DFT results

Crystal, Space group, System, expt., Functional, Remark, Highest-frequency Γ mode without LO–TO splitting [cm^-1]
ZnHg3Te4, R3m, -, -, GGA-PBEsol, without LO-TO splitting, 177
MgHgSe2, Pmn21, -, -, GGA-PBEsol, without LO-TO splitting, 255
tetragonal GaAl8, I4/mmm, -, -, PET-MAD-S 1.6 (machine-learned potential), without LO-TO splitting, 281
monoclinic Sn2AuPd8, C2/m, -, -, GGA-PBEsol, without LO-TO splitting, 215
hexagonal SnZnHf4C2, P-6m2, -, -, SevenNet-l3i5 (machine-learned potential), without LO-TO splitting, 492
tetragonal PtCoZr4, P4/mcc, -, -, EAM (force field), without LO-TO splitting, 251
bixbyite In2O3, -, "+2.4% biaxial strain in the (001) plane, other dimensions held", "unstrained In2O3 (cubic bixbyite, Ia-3): highest zone-centre phonon = 636.2 cm⁻¹ (single crystal, 10 K, Raman spectroscopy)", GGA-PBEsol, without LO-TO splitting, 556
tetragonal Al3CoRhIr, P4mm, -, -, GGA-PBEsol, without LO-TO splitting, 427
Sr2AuO2I, R-3m, -, -, GGA-PBEsol, without LO-TO splitting, 590
orthorhombic AlIn3SbN3, Pmm2, -, -, GGA-PBEsol, without LO-TO splitting, 562
Ir3Ge, I4/mcm, -, -, GGA-PBEsol, without LO-TO splitting, 294
monoclinic Sn2GePb5, Pm, -, -, GGA-PBEsol, without LO-TO splitting, 168
Mg3Y3Au2Cu, P-62m, -, -, PET-OMAD-S (machine-learned potential), without LO-TO splitting, 254
orthorhombic Cd3Sr2O5, Immm, -, -, PET-OMat-S (machine-learned potential), without LO-TO splitting, 563
orthorhombic CaAs2, Cmcm, -, -, SevenNet-0 (machine-learned potential), doubtful: it relaxed to a cell whose proportions differ from the given one's by over 8%; without LO-TO splitting, 221
rhombohedral AlTi2N, R3m, -, -, r²SCAN, without LO-TO splitting, 601